{"formula": "orthorhombic HgNd4Te3", "sg": "No. 65", "xc": "r2SCAN+rVV10", "mean atomic volume [Å³/atom]": 31.6}
{"formula": "tetragonal Ir2TcW", "sg": "No. 123", "xc": "r2SCAN meta-GGA", "mean atomic volume [Å³/atom]": 14.5}
{"formula": "orthorhombic CuGe2As3", "sg": "No. 44", "xc": "r2SCAN meta-GGA", "mean atomic volume [Å³/atom]": 22.0}
{"formula": "rhombohedral Rh5Sr6O15", "sg": "No. 155", "xc": "r2SCAN meta-GGA", "mean atomic volume [Å³/atom]": 13.6}
{"formula": "orthorhombic CuSr2O3", "sg": "No. 71", "expt.": "volume = 14.54 Å³/atom (diffraction)", "xc": "r2SCAN meta-GGA", "mean atomic volume [Å³/atom]": 14.5}
{"formula": "trigonal Pt2ZrO6", "sg": "No. 162", "xc": "r2SCAN meta-GGA", "mean atomic volume [Å³/atom]": 11.6}
{"formula": "Ga2GeO", "sg": "I-42d", "xc": "SevenNet-l3i5 (machine-learned potential)", "remark": "doubtful: it relaxed to a cell whose proportions differ from the given one's by over 8%", "mean atomic volume [Å³/atom]": 17.6}
{"formula": "beta-cristobalite SiO2", "sg": "I-42d", "case": "-2% uniaxial strain along [110]", "expt.": "unstrained SiO2 (P3121): volume = 12.56 Å³/atom (diffraction)", "xc": "r2SCAN meta-GGA", "mean atomic volume [Å³/atom]": 14.7}
{"formula": "rhombohedral TiBaO3", "sg": "No. 160", "case": "uniaxially strained by +1.5% along [11-20]", "expt.": "unstrained TiBaO3 (R3m): volume = 12.85 Å³/atom (diffraction)", "xc": "optB88-vdW", "mean atomic volume [Å³/atom]": 13.4}
{"formula": "MoCoAs", "sg": "Pnma", "xc": "r2SCAN meta-GGA", "mean atomic volume [Å³/atom]": 13.3}
{"formula": "orthorhombic IrSrAs2", "sg": "No. 63", "xc": "r2SCAN meta-GGA", "mean atomic volume [Å³/atom]": 21.4}
{"formula": "orthorhombic Al2In2B3N7", "sg": "No. 44", "xc": "PET-OMat-S (machine-learned potential)", "mean atomic volume [Å³/atom]": 9.6}
{"formula": "Ni2TiIn", "sg": "Fm-3m", "xc": "DFT (PBEsol)", "mean atomic volume [Å³/atom]": 13.8}
{"formula": "ScSeF", "sg": "C2/m", "xc": "r2SCAN+D3(BJ)", "mean atomic volume [Å³/atom]": 17.7}
{"formula": "orthorhombic WTiO4", "sg": "No. 63", "xc": "r2SCAN+rVV10", "mean atomic volume [Å³/atom]": 10.7}
{"formula": "IrAl3", "sg": "Cmcm", "xc": "r2SCAN+SOC", "mean atomic volume [Å³/atom]": 14.9}
{"formula": "monoclinic Al2PtBr4Cl4", "sg": "No. 12", "xc": "r2SCAN+rVV10", "mean atomic volume [Å³/atom]": 28.7}
{"formula": "Tm3Ni6Al2", "sg": "Im-3m", "xc": "r2SCAN meta-GGA", "mean atomic volume [Å³/atom]": 15.3}
{"formula": "C4H15NO12Si5", "sg": "P21", "xc": "r2SCAN+rVV10", "mean atomic volume [Å³/atom]": 9.4}
{"formula": "Sc2Fe3Ru", "sg": "P63/mmc", "xc": "DFT (PBEsol)", "mean atomic volume [Å³/atom]": 13.9}
{"formula": "orthorhombic Pb2GeSn", "sg": "No. 25", "xc": "HSEsol", "mean atomic volume [Å³/atom]": 33.9}
{"formula": "Au2Ag3", "sg": "R-3m", "xc": "DFT (PBEsol)", "mean atomic volume [Å³/atom]": 16.8}
{"formula": "monoclinic KRbGeS3", "sg": "No. 12", "xc": "r2SCAN+rVV10", "mean atomic volume [Å³/atom]": 28.6}
{"formula": "tetragonal Pd2Ta5", "sg": "No. 139", "case": "+2.4% (001) biaxial strain", "xc": "r2SCAN meta-GGA", "mean atomic volume [Å³/atom]": 17.4}
{"formula": "orthorhombic BiLiK2", "sg": "No. 63", "xc": "SCAN", "mean atomic volume [Å³/atom]": 37.2}
{"formula": "triclinic Cd4ZnS4Se", "sg": "No. 1", "case": "uniaxially strained by -0.5% along [010]", "xc": "PET-OMAD-S (machine-learned potential)", "mean atomic volume [Å³/atom]": 24.1}
{"formula": "monoclinic Au2RbKCs2P2", "sg": "No. 6", "xc": "DFT-LDA", "mean atomic volume [Å³/atom]": 29.7}
{"formula": "orthorhombic GeTeSe", "sg": "No. 59", "xc": "r2SCAN+rVV10", "mean atomic volume [Å³/atom]": 28.9}
{"formula": "monoclinic MnCr3P4O16", "sg": "No. 6", "xc": "r2SCAN+U", "mean atomic volume [Å³/atom]": 10.9}
{"formula": "rhombohedral Sn3Pb7Au3Pt7Sc3Th7", "sg": "No. 160", "xc": "r2SCAN+rVV10", "mean atomic volume [Å³/atom]": 25.5}
{"formula": "VAu4", "sg": "C2/m", "case": "+3% biaxial strain in the (100) plane", "xc": "DFT (PBEsol)", "mean atomic volume [Å³/atom]": 16.7}
{"formula": "triclinic V2MgO4", "sg": "No. 1", "expt.": "V2MgO4 (Fd-3m): volume = 10.66 Å³/atom (diffraction)", "xc": "r2SCAN+U", "mean atomic volume [Å³/atom]": 10.6}